Compound  Space group  Case  Functional  Remark  Result  measured
MoNb2Te6  C2/m, No. 12  -  rev-vdW-DF2  -  heat of formation -0.36 eV/atom  -
GeSi2C3  Cm, No. 8  -  PBE0  -  calculated band gap 1.90 eV  -
GaBa4SbO8  Cmmm, No. 65  -  r2SCAN  -  heat of formation -2.59 eV/atom  -
As28Sb27Te45 glass  -  -  r2SCAN with HSE06's shift  a learned potential made the glass  optical constant n at 1550 nm 5.037  -
VNpSr2O6  P21/c, No. 14  -  r2SCAN+U  -  magnitude of the spin contribution to the neptunium magnetic moment in the presence of SOC 1.75 μB; magnitude of the spin contribution to the vanadium magnetic moment in the presence of SOC 1.47 μB; net spin moment μS from a spin-orbit calculation 3.88 μB per formula unit  -
Eu2AsO7C  P-1, No. 2  -  HSE06  -  calculated smallest direct band-gap energy Eg,dir 0.20 eV  -
C10H8BrS8  C2/c, No. 15  -  HSE06  -  calculated band gap 0.00 eV  -
cotunnite HfO2  Pnma, No. 62  uniaxial strain ε = -3% along [010]  HSEsol  -  calculated direct band gap 4.507 eV  unstrained HfO2 (monoclinic, P21/c): smallest direct gap = 5.61 eV (powder, 300 K, diffuse reflectance)
SiO2(100) [I-42d] on top of cubic Lu2O3(110)  -  -  r2SCAN+rVV10  -  shortest interatomic distance across the interface 1.62 Å  -
RbReO3Cl  P21/m  -  MACE-MPA-0 (machine-learned potential)  doubtful: it relaxed to a cell whose proportions differ from the given one's by over 8%  lowest zone-center optical phonon frequency (negative if imaginary) 23.56 cm⁻¹  -
Mo7Nb  P4/mmm, No. 123  pressure: 5 GPa  PBEsol  -  mean atomic volume 15.3 Å3/atom  -
In2ScFeO6  R3, No. 146  at a temperature of 600 K  r2SCAN+U  -  lattice thermal conductivity along the a axis within a single 100 nm grain 3.7 W/(m K); phonon thermal conductivity in the b direction inside one 100 nm grain 3.7 W/(m K); κL along c in a single 100 nm grain 3.6 W/(m K)  -
GaAlNp  P6/mmm, No. 191  -  PBEsol  -  mean density of states in a window of roughly ±0.4 eV centred on EF 1.593 states/eV per atom; spin polarization P close to the Fermi level 38.61 %; maximum site-projected spin moment 3.293 μB  -
Rb3AuBr6  Immm  -  r2SCAN+rVV10 shifted to the HSE06 gap  -  calculated blueshift of the absorption onset from the bandgap 0.08 eV; threshold energy for direct absorption of 10 per micrometer 1.92 eV; direct-transition absorption coefficient α(589 nm) 47 per μm; ideal solar conversion efficiency of a 0.5 micron thick PV cell without phonon-assisted absorption 26.8 %  -
ScPd8Al2  Immm  -  r2SCAN  -  3d-projected local density of states at the Fermi level per eV per scandium atom 0.32; 4d-projected local density of states at the Fermi level per eV per palladium atom 0.18; 3p-projected local density of states at the Fermi level per eV per aluminum atom 0.33  -
Ga4AuIr3Sr2  P-4m2, No. 115  -  r2SCAN  -  shear modulus 26.6 GPa; modulus of elasticity 73.9 GPa; Poisson ratio (ν) 0.39; mass density 10.5 g cm⁻³; bulk modulus 108 GPa; universal anisotropy factor AU 1.9  -
AuCsS3  C2/c, No. 15  -  r2SCAN+rVV10  -  average on-site harmonic force constant for cesium 26 N/m; average on-site harmonic force constant for gold 143 N/m; average on-site harmonic force constant for sulfur 142 N/m  -
bilayer with PtTeSe on top of WTeSe  -  -  r2SCAN+rVV10 with HSE06 band edges  this method failed a lab check: barrier for holes  valence band lineup (bottom layer measured from the top layer) 0.177 eV  -
Sc4As3S  R-3m, No. 166  (01-18) slab  r2SCAN  -  surface energy per unit area 0.69 J m-2  -
KHTeOF4  P21, No. 4  n-type conduction  r2SCAN with spin–orbit coupling  -  Seebeck coefficient at 900 K and a carrier concentration of 1e+18 cm⁻³ -714 μV K⁻¹; Seebeck coefficient at 900 K and a carrier concentration of 1e+19 cm⁻³ -515 μV K⁻¹; Seebeck coefficient at 900 K and a carrier concentration of 1e+20 cm⁻³ -319 μV K⁻¹; Seebeck coefficient at 900 K and a carrier concentration of 1e+21 cm⁻³ -136 μV K⁻¹  -
rutile SnO2  -  Li-on-Sn substitution (LiSn)  HSE06  further charges may be stable  0–0 transition energy for hole capture starting from charge state -2 1.62 eV; lattice relaxation energy for hole capture by the -2 charge state 0.85 eV; mean energy of the phonons coupled to hole capture by a centre of charge -2 39 meV; lower limit on the Huang–Rhys factor for hole capture by a center of charge -2 21.8; classical barrier ΔEb for non-radiative hole capture in the -2 charge state 0.17 eV; emission peak energy for radiative hole capture in charge state -2 0.77 eV  -
KCeSeS  R3m  -  HSE06  -  calculated smallest direct band-gap energy Eg,dir 3.16 eV  -
orthorhombic LaFeO3(100) on top of cubic ThO2(110)  -  -  r2SCAN+rVV10  -  W_sep 1.58 J m-2; shortest interatomic distance across the interface 2.34 Å; dipole-induced potential shift at the interface 1.58 eV  -
Ga2GeS  I-42d, No. 122  -  r2SCAN+rVV10  -  max. principal κL (300 K, BTE, r2SCAN) 10.82 W/(m K)  -